Y2Zr4O11 in Cm, monoclinic by G0W0 with spin-orbit coupling => calculated band gap Eg 6.09 eV
K3SrAm2O6 in C2/m, monoclinic by HSE06 => calculated band gap Eg 0.40 eV
Pr3OsI3 in P21/m by r2SCAN+rVV10 (remark: 4f levels left out) => calculated band gap Eg 0.20 eV
C5H3I2N in Fmm2, orthorhombic, under 3 GPa pressure by AK13 => calculated band gap Eg 3.40 eV
AgH2F3 in C2/c, monoclinic by HSE06 => calculated band gap Eg 4.32 eV
K2Ca6Si4O15 in P2/c, monoclinic by HSE06 => calculated band gap Eg 6.66 eV
C8H14N2O9 in P21, monoclinic by HSE06 => calculated band gap Eg 6.13 eV
SrPdZnAl2 in I4mm, tetragonal by PBEsol => calculated band gap Eg 0.00 eV
K2LiGaF6 in Fm-3m, cubic, under 7.5 GPa pressure by HSE06 => calculated band gap Eg 9.48 eV
YMgAuZn in F-43m, cubic by r²SCAN => calculated band gap Eg 0.00 eV
GeGa4STe6 in P-3m1, trigonal, in the unit cell of GeIn4STe6 by rev-vdW-DF2 => calculated band gap Eg 0.00 eV
K2AcNpO6 in P21/c by HSE06 => calculated band gap Eg 3.04 eV
Ba2GeTe2F2 in P-4m2 by HSE06 => calculated band gap Eg 1.16 eV
AgBiF4 in P4/mmm, tetragonal by r2SCAN0 => calculated band gap Eg 4.95 eV
Sn2S3Se in P-1, triclinic, (100) plane strained biaxially by +1.6%, remaining dimensions unchanged by rVV10 => calculated band gap Eg 0.42 eV
Ta3Pd2Pt2 in Cmmm, orthorhombic by r²SCAN => calculated band gap Eg 0.00 eV
RaPaO3 in Pnma, orthorhombic by r²SCAN => calculated band gap Eg 0.72 eV
Ca2LaRuO6 in P-1, triclinic, in the unit cell of Ba2LaRuO6 by PBEsol (remark: doubtful: the cells may differ in a second way, such as a distortion that only some of them made, so their differences needn't come from the stated change) => calculated band gap Eg 0.43 eV
Mn7Co5Po2 in Amm2, orthorhombic by r²SCAN => calculated band gap Eg 0.00 eV
SnZn4Te2Se3 in Cm, monoclinic by DD-r2SCANH => calculated band gap Eg 1.97 eV
CaGa3Al4 in P4/mmm, tetragonal, in the unit cell of SrGa3Al4 by r²SCAN => calculated band gap Eg 0.00 eV
Li2Au2SeS in C2/m, monoclinic, +1% isotropic strain within the (010) plane by mBJ => calculated band gap Eg 1.86 eV
cotunnite (PbCl2) in Pnma, +2.25% shear strain between [010] and [100] by HSE06 => calculated band gap Eg 4.85 eV; vs observed: PbCl2 (Pnma): band gap = 4.86 eV (probably a direct gap, at an unstated temperature, from optical spectra, on microcrystals embedded in NaCl)
SrPd2Sn2 in I4/mmm by WC => calculated band gap Eg 0.00 eV
Co2ZnSn4 in R-3m by HISS => calculated band gap Eg 0.00 eV
Bi2Mg4O9 in P-3c1, trigonal by GW (G0W0 from r2SCAN) => calculated band gap Eg 3.33 eV
Pt3Te2Se4 in Cm, monoclinic by r2SCAN+D3(BJ) => calculated band gap Eg 0.00 eV
WFeB3 in Cmcm by r²SCAN => calculated band gap Eg 0.00 eV
LaCoGeN(100) surface in P4/nmm, tetragonal, slab thickness = 3.8 Å by HISS => calculated band gap Eg 0.00 eV
Sn5Ge4Pb3 in Cm, monoclinic by HSE06 => calculated band gap Eg 0.00 eV
Ruddlesden-Popper Ca3Ti2O7, +0.75% isotropic strain within the (001) plane by HSE06 => calculated band gap Eg 3.98 eV; vs observed: unstrained Ca3Ti2O7 (Cmc21): band gap = 3.94 eV (single crystal, 300 K, optical absorption)
scandium sesquiselenide in P-3m1, trigonal, in the unit cell of Sc2S3 by r2SCANh => calculated band gap Eg 1.36 eV; vs observed: unstrained Sc2Se3 (Fddd): band gap = 2.13 eV